[r2SCAN] ZrNb2Al (space group P4/mmm, no. 123): calculated band gap Eg = 0.0 eV
[r2SCAN+rVV10] GeSe1.5S0.5 (space group I-42d), random alloy: mixing energy per atom (ΔE_mix) = 4.1 meV per atom, regular-solution coefficient of the mixing energy = 0.033 eV per shared site, crystal density = 4.39 g/cc, unit-cell volume increase over the Vegard value = 0.4 %
[LDA+U+SOC] LaHCl2 (space group P6_3/mmc, no. 194): calculated minimum direct band gap = 3.985 eV
[r2SCAN] Ca2ZnAsN (space group P2_1/m, no. 11): r2SCAN Eg w/o SOC = 1.02 eV
[r2SCAN] Lu7YO12 (space group I2_12_12_1, no. 24): ε∞ = 3.86, ionic dielectric constant = 8.81, index of refraction (n) = 1.96, double refraction = 0.002, R (below Eg) = 0.106, electronic polarizability volume = 32.7 Å³ per formula unit
[r2SCAN+rVV10] Tl3Bi2InS6 (space group C2/m, no. 12): electron effective mass at 10° from [101] = 0.19 m₀, electron effective mass along b = 0.27 m₀, electron effective mass at 16° from [10−1] = 0.29 m₀
[r2SCAN] Al0.75Nb0.25B2 (space group P6/mmm, no. 191), randomly mixed alloy: mean separation between nearest-neighbor niobium and boron atoms = 2.44 angstrom, mean separation between nearest-neighbor aluminum and boron atoms = 2.40 angstrom
[the Boltzmann equation for a metal (on r2SCAN's electron-phonon coupling, with PBEsol's spin-orbit correction)] La2BiTe3 (space group P-4m2), spin-orbit: if heavy: phonon-limited electrical resistivity at room temperature (r2SCAN, including any spin-orbit correction) = 34.82 uOhm cm, lowest principal resistivity ρ_min at room temperature (phonon scattering only) = 23.47 uOhm cm, resistivity anisotropy ρ_max/ρ_min = 45.86, electronic mean free path ℓ at room temperature from r²SCAN, with any spin–orbit coupling correction included = 9.6 nm, Drude momentum relaxation time of electrons at room temperature in r2SCAN, with any spin-orbit coupling correction included = 8.4 fs, r2SCAN resistivity of a square wire of width 8 nm at room temperature, including any spin-orbit correction = 50.4 uOhm cm
[r2SCAN+rVV10] SbCl3F6 (space group Cmce, no. 64): heat of formation = -1.7 eV atom⁻¹
[r2SCAN] (310) Hf4ZrN4 surface (space group I4/m, no. 87): γ_surf = 1.7 J/m^2
[r2SCAN] MnFe6Co5 (space group Cmmm, no. 65): total magnetic moment per atom = 2.4 μB/atom
[r2SCAN] NbVFe (space group Imma): total magnetic moment per atom = 0.5 μB/atom
[r2SCAN] alpha-Bi2O3 (space group P21/c), +1.6% biaxial strain in the (001) plane: a-axis lattice constant = 5.963 angstrom, b-axis lattice constant = 8.355 angstrom, c = 7.495 angstrom, crystal density = 9.044 g/cc, average nearest-neighbor distance = 2.147 angstrom, shortest bond length from Bi to its first coordination sphere = 2.120 angstrom [observed: Bi2O3 (monoclinic alpha, P21/c): a = 5.849, b = 8.166, c = 7.51 Å (P21/c setting, on the paper's own axes); unstrained Bi2O3 (bismite, P21/c): density 9200 kg/m³, or 9.2 g/cm³ (298 K)]
[r2SCAN+U] LuNiO3 perovskite (space group P2_1/c, no. 14): total magnetic moment per atom = 0.2 μB/atom
[HSE06] Cu2ZnSiTe4 (space group Pna2_1, no. 33): total magnetic moment per atom = 0.0 μB/atom
[r2SCAN] LaB2O4F (space group Pbca): lanthanum electric field gradient (Vzz) = 11.0 ×10²¹ V/m², EFG asymmetry parameter η at the La site = 0.51, unsigned quadrupole coupling constant (QCC) of La = 54.9 MHz, highest nuclear quadrupole resonance frequency of lanthanum = 11.4 MHz, fluorine electric field gradient (Vzz) = -2.08 ×10²¹ V/m², EFG asymmetry parameter η at the F site = 0.38
[r2SCAN] Ca5Sn3Br (space group C2/m, no. 12): 5s orbital population per Sn atom (occupied states) = 1.7, Sn 5s-band center vs. VBM (occupied states) = -6.90 eV, 5p orbital population per Sn atom (occupied states) = 4.0, Sn 5p-band center vs. VBM (occupied states) = -1.46 eV, 4p orbital population per Br atom (occupied states) = 5.7, Br 4p-band center vs. VBM (occupied states) = -5.87 eV
[r2SCAN] ScMg2Ag (space group Cmcm): spectral width of the indefinite-permittivity range = 0.00 eV, mean ε2 over 800–2500 nm (interband only, no Drude term) = 47
[r2SCAN+rVV10] NbB2 (10-11) on a CuGaTe2 (110) substrate: shortest interatomic distance across the interface = 2.12 angstrom, interfacial dipole energy = -0.12 eV
[r2SCAN shifted to the HSE06 gap] Cm2SCl4 (space group C2/c, no. 15): zero-frequency electronic refractive index = 2.05, ε∞ = 4.22, RI at 589 nm = 2.10, long-wavelength birefringence = 0.056, 589 nm birefringence = 0.063, Abbe's number = 30
[r2SCAN] behoite (Be(OH)2): root-mean-square displacement of hydrogen atoms along a at 298 K = 0.135 angstrom, RMS atomic displacement (H, b axis, 298 K) = 0.135 angstrom, root mean square atomic displacement (H, ∥ c, 298 K) = 0.163 angstrom
[r2SCAN] Ba3Sr6Zn (space group P-3m1, no. 164): elastic constant C11 = 20.3 GPa, elastic constant C12 = 6.8 GPa, elastic constant C13 = 4.5 GPa, elastic constant C33 = 28.3 GPa, elastic constant C44 = 6.3 GPa, elastic constant C14 = -4.2 GPa
[r2SCAN] InAl3B2As6 (space group P1, no. 1), Si-on-B substitution (site 1 of 2), substitution level 1/4: substitutional energy = -0.8 eV
[r2SCAN] La2MgSnO6 (space group P21/c): phonon thermal conductivity κph in the direction where it is highest, from the Boltzmann equation with r2SCAN at room temperature = 5.00 W m⁻¹ K⁻¹
[r2SCAN] Ca4PtAg2 (space group R-3m, no. 166): heat of formation = -0.4 eV atom⁻¹
[linear response in r2SCAN] Zr3Nb2Zn (space group P4mm, no. 99), spin-orbit: if heavy: total EPC strength = 0.88
[r2SCAN] CrFe2 (space group I4/mmm, no. 139): ⟨q_Bader⟩(Cr) = 0.37 e, ⟨q_Bader⟩(Fe) = -0.19 e
[r2SCAN] Ag5Au (space group P-62m, no. 189): worst-axis ρ0λ = 10.5 ×10⁻¹⁶ Ω m²
[vdW-DF-C09] Sn4GeSSe9 (space group P1, no. 1): calculated energy separation between the highest filled and lowest empty states = 0.000 eV
[HSE06] Ti8PdSi2Sb4 (space group C2, no. 5), neutral Pd-on-Si antisite defect, cell size N_atoms = 30: near-Fermi-level density of states (DOS, window half-width ≈ 0.4 eV) = 0.602 states/eV per atom
[HSE06] Tl2FBr (space group R-3m), on the lattice of Cs2FBr: calculated band gap Eg = 3.4 eV
[r2SCAN+U] NiTaO4 (space group P2/c, no. 13), for T = 600 K: frequency below which phonons contribute 50% of κL = 69 cm⁻¹, frequency below which phonons contribute 90% of κL = 291 cm⁻¹